Calculated properties

With r2SCAN+U, we obtain for Ni$_{3}$Cr$_{2}$Sb(PO$_{4}$)$_{6}$ (R3) a cell volume per atom of 11.8 Å^3/atom.
When GeS (Pnma) is measured, the volume is 20.54 Å³/atom (diffraction). With rev-vdW-DF2, we obtain for GeS (Amm2) a cell volume per atom of 21.3 Å^3/atom.
Calculations on Fe$_{4}$Ga$_{3}$Si (Im$\bar{3}$m) with MACE-MPA-0 (machine-learned potential) yield a cell volume per atom of 11.8 Å^3/atom.
Calculations on GeSbTe (P$\bar{3}$m1) with r2SCAN+rVV10 yield a cell volume per atom of 29.6 Å^3/atom.